{"formula": "rhombohedral cesium germanium trichloride", "sg": "R3m", "case": "r2SCAN+rVV10 optimized structure", "xc": "QSGW", "calculated band gap [eV]": 4.0}
{"formula": "orthorhombic RbK2Cl3", "sg": "Immm", "case": "(010) surface, 6.4 Å thin film", "xc": "r2SCAN meta-GGA", "calculated band gap [eV]": 5.6}
{"formula": "triclinic C10H10Br8N2Sn", "sg": "P-1", "xc": "HSE06 hybrid DFT", "calculated band gap [eV]": 3.2}
{"formula": "trigonal BaCu2GeSe4", "sg": "P3121", "xc": "HSE06 hybrid DFT", "calculated band gap [eV]": 1.7, "lab value": "band gap 1.88 eV (powder)"}
{"formula": "SrHgO2", "sg": "R-3m", "xc": "GW (G₀W₀@r2SCAN)", "calculated band gap [eV]": 4.6}
{"formula": "tetragonal PdCo8", "sg": "I4/mmm", "case": "+1% (001) biaxial strain", "xc": "PBEsol+DMFT", "calculated band gap [eV]": 0.0}
{"formula": "monoclinic Mg2SnGeO6", "sg": "C2/m", "xc": "HSE06 hybrid DFT", "calculated band gap [eV]": 4.2}
{"formula": "tetragonal BaIr4Ge6", "sg": "I-42m", "case": "(001) surface, 13.4 Å thin film", "xc": "r2SCAN+rVV10+SOC", "calculated band gap [eV]": 0.0}
{"formula": "cubic germanium selenide", "xc": "GW (G₀W₀@HSE06)", "calculated band gap [eV]": 0.2, "lab value": "GeSe (orthorhombic): band gap 1.2 eV (approximate value)"}
{"formula": "monoclinic sulfur (S)", "sg": "P21/c", "case": "-2.4% (100) biaxial strain", "xc": "HSE06+D3(BJ)", "calculated band gap [eV]": 3.3, "lab value": "unstrained S (native sulfur, Fddd): band gap 2.6 eV (approximate)"}
{"formula": "tetragonal CdC4O4", "sg": "I4/mcm", "xc": "HSE06 with spin-orbit coupling", "calculated band gap [eV]": 2.2}
{"formula": "monoclinic Rb6Br5", "sg": "C2/m", "xc": "HSE06 hybrid DFT", "calculated band gap [eV]": 0.1}
{"formula": "monoclinic CdHgZn2S4", "sg": "Cm", "xc": "HLE16", "calculated band gap [eV]": 2.2}
{"formula": "orthorhombic gallium phosphate (GaPO4)", "sg": "C2221", "xc": "r2SCAN-L", "calculated band gap [eV]": 4.8, "lab value": "GaPO4 (P3121): band gap 7.1 eV"}
{"formula": "CrZr2O4(AsO4)2", "sg": "Pbcn", "xc": "HSE06 hybrid DFT", "calculated band gap [eV]": 3.8}
{"formula": "trigonal PdAuIn2", "sg": "P-3m1", "case": "+3% (0001) biaxial strain", "xc": "HSE12", "calculated band gap [eV]": 0.0}
{"formula": "hexagonal Ta7C3", "sg": "P63", "xc": "r2SCAN meta-GGA", "calculated band gap [eV]": 0.0}
{"formula": "rhombohedral Pb3Hg2Se5", "sg": "R-3m", "xc": "DFT-LDA", "calculated band gap [eV]": 0.0}
{"formula": "trigonal CdGeTeO6", "sg": "P312", "xc": "SCAN", "calculated band gap [eV]": 2.7}
{"formula": "TaSnS3Se", "sg": "P3m1", "xc": "HISS+SOC", "calculated band gap [eV]": 0.0}
{"formula": "CaScAu4", "case": "film with its surfaces parallel to the (110) planes, ~10 Å thick, outermost Au replaced by Ag", "xc": "vdW-DF", "calculated band gap [eV]": 0.0}
{"formula": "monoclinic bismuth disulfide (BiS2)", "sg": "C2/m", "xc": "HSE06 hybrid DFT", "calculated band gap [eV]": 1.6, "lab value": "optical gap 1.1 eV (at an unstated temperature, by UV-Vis-NIR spectroscopy)"}
{"formula": "MgHg3ZnTe5", "sg": "R3m", "case": "at 4.5 GPa", "xc": "HSE06 hybrid DFT", "calculated band gap [eV]": 0.8}
{"formula": "cubic NiZnAs", "sg": "F-43m", "xc": "WC", "calculated band gap [eV]": 0.0}